Simulation summary

Within a Pourbaix diagram (r2SCAN, with tabulated energies of ions and oxides), Sr2CuAl7 [P-4m2] (pH: 7) is found to have an aqueous decomposition free energy ΔG_pbx at 0 V and pH 7 of 4.01 eV per atom and an atomic fraction lost to dissolution or gas evolution at pH 7 and 0 V (excluding O and H) of 20 %.